[DFT-r2SCAN] tetragonal HfPd in P4/nmm, -1.5% biaxial strain in the (110) plane: lattice constant a = 3.395 Å, lattice constant c = 6.184 Å, density = 13.28 g/cm³, mean distance to the nearest neighbour = 2.709 Å, shortest distance from Hf to its first shell of neighbours = 2.709 Å, longest distance from Hf to its first shell of neighbours = 3.395 Å
[optB88-vdW] α-FeP₄ in P2₁/c: lattice constant a = 4.650 Å, lattice constant b = 13.766 Å, lattice constant c = 7.052 Å, cell angle β = 101.59 degrees
[DFT-PBEsol] Sc3Pd7 in P-1, Cd substituting for Pd (site 4 of 4), 1 in 21: lattice constant a = 4.047 Å, lattice constant b = 5.562 Å, lattice constant c = 7.553 Å, mean distance from the doped site to its 12 nearest neighbours = 2.847 Å, change in volume per atom = 1.026 %
[DFT-r2SCAN] hexagonal AuCoS₂ in P6₃/mmc: lattice constant a = 3.355 Å, lattice constant c = 13.81 Å, density = 7.897 g/cm³, mean distance to the nearest neighbour = 2.263 Å
[DFT-r2SCAN] monoclinic YCo₂Zn₁₀ in C2/m: lattice constant a = 4.913 Å, lattice constant b = 12.55 Å, lattice constant c = 6.594 Å
[DFT-r2SCAN] Mg2ZnO3 in Ama2: lattice constant a = 5.587 Å, lattice constant b = 7.895 Å, lattice constant c = 7.855 Å
[r2SCAN+D3(BJ)] monoclinic C₃H₅N₅ in P2₁/c (remark: doubtful): lattice constant a = 7.156 Å, lattice constant c = 10.13 Å
[DFT-HSE06] cubic SrPbGe₂O₆ in Fm3̄m, -1.5% uniaxial strain along [111]: lattice constant a = 7.611 Å, density = 8.077 g/cm³, mean distance to the nearest neighbour = 2.057 Å, shortest distance from O to its first shell of neighbours = 1.902 Å, longest distance from O to its first shell of neighbours = 1.903 Å, mean transverse strain = 0.277 %
[DFT-PBE] HfAu3 in Pmmn: lattice constant a = 4.860 Å, lattice constant b = 6.107 Å, lattice constant c = 4.956 Å
[r2SCAN+D3(BJ)] trigonal ordered MoS₁.₂₅Se₀.₇₅ in P3m1: lattice constant a = 3.219 Å, lattice constant c = 25.16 Å
[r2SCAN+rVV10] trigonal GeBi₄Te₇ in P3̄m1, molybdenum substitutional on germanium, 1 in 4: lattice constant a = 4.365 Å, lattice constant c = 24.34 Å, mean distance from the doped site to its 6 nearest neighbours = 2.882 Å, change in volume per atom = -0.077 %
[DFT-r2SCAN] Lu5Si3 in P63/mcm: lattice constant a = 8.183 Å, lattice constant c = 6.127 Å; vs measured: a = 8.241 Å (Mn5Si3 type)
[DFT-r2SCAN] trigonal B₄P₃Sb in P3m1, +1% uniaxial strain along [1-100]: lattice constant a = 3.345 Å, lattice constant c = 11.05 Å, density = 4.023 g/cm³, mean distance to the nearest neighbour = 1.998 Å, shortest distance from Sb to its first shell of neighbours = 2.134 Å, longest distance from Sb to its first shell of neighbours = 2.290 Å
[r2SCAN+D3(BJ)] C5H4Br2OS2 in C2/c, at 3 GPa: lattice constant a = 14.30 Å, lattice constant b = 7.667 Å, lattice constant c = 6.781 Å, density = 2.817 g/cm³, mean distance to the nearest neighbour = 1.361 Å, shortest distance from S to its first shell of neighbours = 1.728 Å; vs measured: C5H4Br2OS2 (C2/c): a = 14.903, b = 7.88, c = 7.401 Å (single crystal, 100 K, single-crystal diffraction, on the paper's own axes)
[DFT-r2SCAN] ScNi2Zn10 in P-1: lattice constant a = 4.961 Å, lattice constant b = 6.530 Å, lattice constant c = 6.566 Å
[PBE+D3] tetragonal ZnMn₂O₄ in I4₁/amd: lattice constant a = 5.709 Å, lattice constant c = 9.338 Å; vs measured: a = 5.72, c = 9.225 Å (tetragonal distorted spinel)